Values from experiment

HoIrSn (Fe2P type, P-62m, Z = 3) by measurement -> volume of the unit cell 185.3 Å³, or 20.58 Å³ per atom
Gd2Se2O (Pnma, 20 atoms per cell, 153 K, diffraction) by measurement -> volume of the unit cell 444.3 Å³, or 22.22 Å³ per atom
Nb (bcc, Im-3m, 2 atoms per cell, 293 K, X-ray diffraction) by measurement -> volume of the unit cell 35.74 Å³, or 17.87 Å³ per atom
Rb2AgVSe4 (Fddd, Z = 8) by measurement -> volume of the unit cell 1965 Å³, or 30.71 Å³ per atom
CdGa2O4 (Fd-3m, 56 atoms per cell, powder, diffraction) by measurement -> volume of the unit cell 633.8 Å³, or 11.32 Å³ per atom
BaNdFe2O5 (P4/mmm, 9 atoms per cell, diffraction) by measurement -> volume of the unit cell 121 Å³, or 13.44 Å³ per atom
NdSe (Fm-3m, Z = 4, polycrystal, powder X-ray diffraction) by measurement -> volume of the unit cell 205.7 Å³, or 25.71 Å³ per atom
CuFeS2 (chalcopyrite, I-42d, 16 atoms per cell, powder, stoichiometric) by measurement -> volume of the unit cell 290.9 Å³, or 18.18 Å³ per atom
NbCu3Te4 (P-43m, 8 atoms per cell, powder, X-ray diffraction) by measurement -> volume of the unit cell 207.7 Å³, or 25.96 Å³ per atom
Se (rhombohedral Se6 (cyclohexaselenium), R-3, hexagonal axes, 18 atoms per cell, 293 K, X-ray diffraction) by measurement -> volume of the unit cell 495.2 Å³, or 27.51 Å³ per atom
H6C3NO (P-1, Z = 2, 273 K, diffraction) by measurement -> volume of the unit cell 181.9 Å³, or 8.27 Å³ per atom
SrAl2B2O7 (R-3c, hexagonal axes, Z = 6, diffraction) by measurement -> volume of the unit cell 990.7 Å³, or 13.76 Å³ per atom